Computed values

We ran r2SCAN+rVV10 on Y3GaO6(110) (Cmc21) covered by HoMg(100) (Pm-3m) and found that its minimum distance across the interface d_min is 2.02 Å and its interface dipole Δ is 0.914 eV.
When Au5Ag4In2 (Pbam) is calculated with hybrid DFT (HSE06) (remark: doubtful: it includes the strain energy of another functional's geometry), the formation energy from the elements is -0.1 eV atom⁻¹.
We ran DFT (PBEsol) on TaNb3Ni8 (P3m1, trigonal) (+1% biaxial strain in the (10-10) plane) and found that its mean atomic volume is 13 Å3/atom.
When Ca8In2Ga (C2/m, monoclinic) is calculated with DFT (r2SCAN), the indium 5s occupation number per atom is 1.6, the occupied In 5s band centre relative to EF is -5.33 eV, the indium 5p occupation number per atom is 4.0, the occupied In 5p band centre relative to EF is -1.20 eV, the gallium 4s occupation number per atom is 1.6 and the occupied Ga 4s band centre relative to EF is -5.87 eV.
When holes in LiSrAs (Pnma, orthorhombic) is calculated with r2SCAN + spin-orbit coupling, the maximum power factor per unit relaxation time (PF/τ) for Seebeck magnitudes ≥ 100 μV/K at 300 K is 4.3 ×10¹⁰ W/(m K² s) and the maximum power factor per unit relaxation time (PF/τ) for Seebeck magnitudes ≥ 100 μV/K at 600 K is 14 ×10¹⁰ W/(m K² s).
We ran DFT (r2SCAN) on Zr8C3N4 (C2/m) and found that its density of states at the Fermi energy is 0.18 per eV per atom.
We ran hybrid DFT (HSE06) on RbAgZnCl4 (P21/m, monoclinic) and found that its calculated energy gap is 4.6 eV.
When InSc3O6 (R-3) is calculated with DFT (r2SCAN), the softest optical mode frequency at q = 0 (negative if unstable) is 138.7 cm^-1, the directionally averaged lattice thermal conductivity κL at 300 K is 10.04 W m⁻¹ K⁻¹, the lattice thermal conductivity κ⊥ (normal to c) at 300 K is 11.26 W m⁻¹ K⁻¹ and the Tr(κL)/3 at 300 K with zero isotopic mass variance is 10.05 W m⁻¹ K⁻¹.
When Sr2LaSi4 (Immm, orthorhombic) is calculated with DFT (r2SCAN), the ε2 at 0.5 eV excluding the intraband (Drude) term is 31, the ε2 at 0.75 eV excluding the intraband (Drude) term is 35, the ε2 at 1 eV excluding the intraband (Drude) term is 23, the ε2 at 1.25 eV excluding the intraband (Drude) term is 19, the ε2 at 1.5 eV excluding the intraband (Drude) term is 14 and the ε2 at 2 eV excluding the intraband (Drude) term is 7.5.
When Li(Zn) in Ag5ZnSb (P4/mmm, tetragonal) (1 in 4) is calculated with SG4, the average DOS within approximately ±0.4 eV of the Fermi level is 0.357 states/eV per atom.
We ran DFT (r2SCAN) on Y4Al2S (C2/m, monoclinic) and found that its density of states at the Fermi energy is 0.63 per eV per atom.
When NaHf2(AsO4)3 (R-3c, rhombohedral) is calculated with r2SCAN shifted to the HSE06 gap, the refractive index n (λ → ∞) is 1.68, the electronic contribution to the dielectric constant is 2.82, the index of refraction at 589 nm is 1.70, the zero-frequency electronic birefringence Δn(0) is 0.007, the optical anisotropy Δn (589 nm) is 0.007 and the Abbe coefficient is 51.
We ran r2SCAN+U on NaV(HPO4)2 (C2/c, monoclinic) and found that its oxygen 2p occupation number per atom is 5.0 and its centre of gravity of the occupied O 2p states with respect to the top of the valence band is -4.57 eV.
We ran DFT (PBEsol) on LaYScGaC (Pmmm, orthorhombic) (+1.6% biaxial strain in the (001) plane, other dimensions held) and found that its average DOS within approximately ±0.4 eV of the Fermi level is 0.581 states/eV per atom, its energy relative to the unstrained structure is 5.589 meV/atom and its average of the two in-plane principal stresses (tension taken as positive) is 2.733 GPa.
When Ba2InIrO6 (C2/m) is calculated with hybrid DFT (HSE06), the calculated energy gap is 1.2 eV.
When BaZn3ScGaO7 (P63mc, hexagonal) is calculated with DFT (r2SCAN), the electric field gradient (EFG) Vzz at barium nuclei is -1.70 ×10²¹ V/m², the ηQ(Ba) is 0.00, the absolute value of eQV_zz/h at the barium nucleus is 9.70 MHz, the highest Ba NQR frequency is 4.85 MHz, the electric field gradient (EFG) Vzz at zinc nuclei is -3.67 ×10²¹ V/m² and the ηQ(Zn) is 0.84.
When SrLaCuO4 (I4mm, tetragonal) is calculated with DFT (r2SCAN), the mean local plus induced spin moment per Cu atom is 1.2 μB.
When Ti2W7 (P-3m1, trigonal) (+3.6% uniaxial strain along [1-100], other dimensions held) is calculated with DFT (r2SCAN), the average DOS within approximately ±0.2 eV of the Fermi level is 0.692 states/eV per atom, the energy relative to the unstrained structure is 21.54 meV/atom and the uniaxial stress (tension positive) is 12.04 GPa.
We ran r2SCAN+D3(BJ) on YAlCl6 (C2, monoclinic) (+2% biaxial strain in the (001) plane) (remark: doubtful: two programs disagree under rev-vdW-DF2) and found that its electron effective mass m* is 1.49 m_e.
When Zr vacancy in Zr2Pt2GaSb (I-42d) (in the growth that favours it most) is calculated with r2SCAN with HSE06 band edges, the E_form (EF at midgap) is 2.95 eV.
When Pd5Au7 (Imm2, orthorhombic) is calculated with DFT (r2SCAN), the mean atomic volume is 16 Å3/atom.
We ran r2SCAN+rVV10 on Sr3PtI3 (P21/m, monoclinic) and found that its total magnetic moment per atom is 0.1 μB per atom.
We ran r2SCAN + spin-orbit coupling on free carriers (electrons) in NH4Ge3O4(BO4) (P-1, triclinic) and found that its S at carrier concentration 1e+18 cm⁻³ and T = 600 K is -494 μV K⁻¹, its S at carrier concentration 1e+19 cm⁻³ and T = 600 K is -298 μV K⁻¹ and its S at carrier concentration 1e+20 cm⁻³ and T = 600 K is -125 μV K⁻¹.
We ran HSE06 + spin-orbit coupling on electrons in Mg3AsN (P4/mbm) and found that its max. power factor/τ (T = 300 K) is 12 ×10¹⁰ W/(m K² s), its max. power factor/τ (T = 600 K) is 38 ×10¹⁰ W/(m K² s) and its max. power factor/τ (T = 900 K) is 73 ×10¹⁰ W/(m K² s).
We ran hybrid DFT (HSE06) on Ge substituting for Li in LiNbO2 (P63/mmc) (1 in 8) and found that its calculated widest band gap in the vicinity of the Fermi level is 2.233 eV and its calculated energy separation between the highest filled and lowest empty states is 0.000 eV.
Measurements on unstrained RuSn2 (I4/mcm) find a volume of 19.37 Å³/atom (diffraction). We ran hybrid DFT (HSE06) on RuSn2 (I4/mcm, tetragonal) (-1.6% biaxial strain in the (100) plane) and found that its mean atomic volume is 19 Å3/atom.
We ran r2SCAN+rVV10 on C13H23BN2 (P21, monoclinic) and found that its Pugh's ductility index (B/G) is 1.90, its longitudinal speed of sound is 4.21 km/s, its shear wave velocity is 2.34 km/s, its average speed of sound is 2.61 km/s, its T_Debye is 398 K and its lower limit of lattice thermal conductivity is 1.3 W m⁻¹ K⁻¹.
We ran DFT (r2SCAN) on the (103) TiV2 surface (I4/mmm, tetragonal) and found that its work function φ is 4.5 eV.
We ran phonons alone in r2SCAN, at 300 K on Ti5O2 (C2/m, monoclinic) (spin-orbit: if heavy) and found that its intrinsic (phonon-limited) resistivity ρe-ph at T = 300 K (r²SCAN plus SOC correction, if any) is 48.02 μΩ-cm and its electronic mean free path ℓ at T = 300 K from r²SCAN, with any spin–orbit coupling correction included is 4.6 nm.
When CuMgMn3O8 (C2/m) is calculated with r2SCAN+U, the hole eff. mass (27° from ab-plane normal) is 1.4 m_e, the hole effective mass along the b axis is 3.2 m_e and the effective mass of holes in a direction inclined at 6° to [10−1] is 18 m_e.
When holes in half-Heusler ErNiSb (F-43m, cubic) is calculated with hybrid DFT (HSE06), the S at carrier concentration 1e+18 cm⁻³ and T = 900 K is 71 μV K⁻¹, the S at carrier concentration 1e+19 cm⁻³ and T = 900 K is 174 μV K⁻¹, the S at carrier concentration 1e+20 cm⁻³ and T = 900 K is 196 μV K⁻¹ and the S at carrier concentration 1e+21 cm⁻³ and T = 900 K is 69 μV K⁻¹.
When Pd2Cu3Zn4 (C2/m) is calculated with DFT (r2SCAN), the avg. Bader charge (Pd) is -0.60 e, the avg. Bader charge (Cu) is -0.01 e and the avg. Bader charge (Zn) is 0.31 e.